Computed values

According to r²SCAN, ordered Sc3Ga0.25Al0.75 (P4/mmm) has a lattice parameter along the a axis of 4.414 Å and a c of 17.66 Å.
According to PBEsol, In6BiSbTe4 (C2/m) has a lattice parameter along the a axis of 22.64 Å, a cell length b of 4.309 Å, a c of 7.533 Å, a volumetric mass density of 7.320 g/cm3, an average nearest-neighbor distance of 3.035 Å and an angle β between the conventional lattice vectors a and c of 109.2 °.
According to r²SCAN, InZnTi4N2 (P-6m2) (-3% axial strain in the [1-100] direction) has a lattice parameter along the a axis of 2.977 Å, a c of 13.76 Å, a volumetric mass density of 6.181 g/cm3, an average nearest-neighbor distance of 2.258 Å, a minimum first-shell coordination distance d_min of N of 2.048 Å and a longest N–X distance (X = first-shell neighbor) of 2.087 Å.
At the r²SCAN level, Sn substituting for Zn in In5ZnCa (P4/mmm) (1 out of 4) shows a lattice parameter along the a axis of 4.820 Å, a c of 7.735 Å, an average bond length at the dopant site (8 nearest neighbors) of 3.019 Å and a change in cell volume per atom of 3.131 %.
According to r²SCAN, GaAuZr (F-43m) has a lattice parameter along the a axis of 6.264 Å, a volumetric mass density of 9.674 g/cm3, an average nearest-neighbor distance of 2.712 Å, a minimum first-shell coordination distance d_min of Au of 2.712 Å and a longest Au–X distance (X = first-shell neighbor) of 2.712 Å.
According to r²SCAN, GaBNP (Pmc21) (-1.2% uniaxial strain along [100]) has a lattice parameter along the a axis of 3.193 Å, a cell length b of 5.696 Å, a c of 5.158 Å, a volumetric mass density of 4.444 g/cm3, an average nearest-neighbor distance of 1.794 Å and a minimum first-shell coordination distance d_min of B of 1.602 Å.
According to r²SCAN, Al5Ni3 (C2/m) ((001)-plane biaxial strain: -3%) has a lattice parameter along the a axis of 10.21 Å, a cell length b of 2.724 Å, a c of 8.869 Å, a volumetric mass density of 5.136 g/cm3, an average nearest-neighbor distance of 2.432 Å and a minimum first-shell coordination distance d_min of Ni of 2.411 Å.
According to r²SCAN, Sr2CuPd3P4 (P-4m2) (+1.5% biaxial strain in the (001) plane) has a lattice parameter along the a axis of 4.347 Å, a c of 9.630 Å, a volumetric mass density of 6.224 g/cm3, an average nearest-neighbor distance of 2.617 Å, a minimum first-shell coordination distance d_min of P of 2.434 Å and a longest P–X distance (X = first-shell neighbor) of 2.503 Å.
At the r2SCAN+rVV10 level, Fe substituting for Pd in PdSiS3 (C2/m) (1 out of 6) (remark: doubtful) shows a lattice parameter along the a axis of 13.76 Å, a c of 9.103 Å, an average bond length at the dopant site (4 nearest neighbors) of 2.398 Å and a change in cell volume per atom of 0.578 %.
According to r²SCAN, ordered Mg0.5Zn0.5O (R3m) (pressurized to 5 GPa) has a lattice parameter along the a axis of 3.194 Å, a c of 15.54 Å, a volumetric mass density of 4.417 g/cm3, an average nearest-neighbor distance of 1.945 Å, a minimum first-shell coordination distance d_min of O of 1.940 Å and a longest O–X distance (X = first-shell neighbor) of 1.964 Å.
According to r2SCAN+rVV10, ScInSb2S6 (R3m) (+1.5% biaxial strain in the (0001) plane) has a lattice parameter along the a axis of 3.877 Å, a c of 54.32 Å, a volumetric mass density of 4.196 g/cm3, an average nearest-neighbor distance of 2.636 Å, a minimum first-shell coordination distance d_min of Sc of 2.504 Å and a longest Sc–X distance (X = first-shell neighbor) of 2.789 Å.
In experiments on C9H6AuClN3PS3 (P-1), a = 8.07, b = 8.608, c = 10.518 Å (single crystal, 100 K, single-crystal X-ray diffraction, on the paper's own axes). According to HSE06+D3, C9H6AuClN3PS3 (P-1) (pressurized to 2 GPa) has a lattice parameter along the a axis of 7.852 Å, a cell length b of 8.239 Å, a c of 10.07 Å, a volumetric mass density of 2.811 g/cm3, an average nearest-neighbor distance of 1.340 Å and a minimum first-shell coordination distance d_min of C of 1.076 Å.
When unstrained TiMnF6 (VF3 type, R-3c) is measured, the density is 3.09 g/cm³ (powder, X-ray density). According to HSE06, TiMnF6 (Fm-3m) (+1% axial strain in the [111] direction) has a lattice parameter along the a axis of 7.958 Å, a volumetric mass density of 2.857 g/cm3, an average nearest-neighbor distance of 1.896 Å, a minimum first-shell coordination distance d_min of Ti of 1.865 Å, a longest Ti–X distance (X = first-shell neighbor) of 1.865 Å and a strain averaged over the two transverse directions of -0.407 %.
At the r²SCAN level, O substituting for N (site 2 of 7) in Hf2Zr2Ti3N7 (R3m) (4.76% O) shows a lattice parameter along the a axis of 3.132 Å, a c of 53.72 Å, an average bond length at the dopant site (6 nearest neighbors) of 2.303 Å and a change in cell volume per atom of 0.097 %.
At the r²SCAN level, Mo substituting for Ti (site 2 of 2) in GaTi3O (Cmcm) (1 out of 18) shows a lattice parameter along the a axis of 3.093 Å, a cell length b of 10.56 Å, a c of 8.202 Å, an average bond length at the dopant site (2 nearest neighbors) of 2.255 Å and a change in cell volume per atom of -0.299 %.
According to PBEsol, NbTiO4 (I-4m2) (-2% axial strain in the [001] direction) has a lattice parameter along the a axis of 3.920 Å, a c of 9.376 Å, a volumetric mass density of 4.720 g/cm3, an average nearest-neighbor distance of 1.989 Å, a minimum first-shell coordination distance d_min of Ti of 1.989 Å and a longest Ti–X distance (X = first-shell neighbor) of 1.999 Å.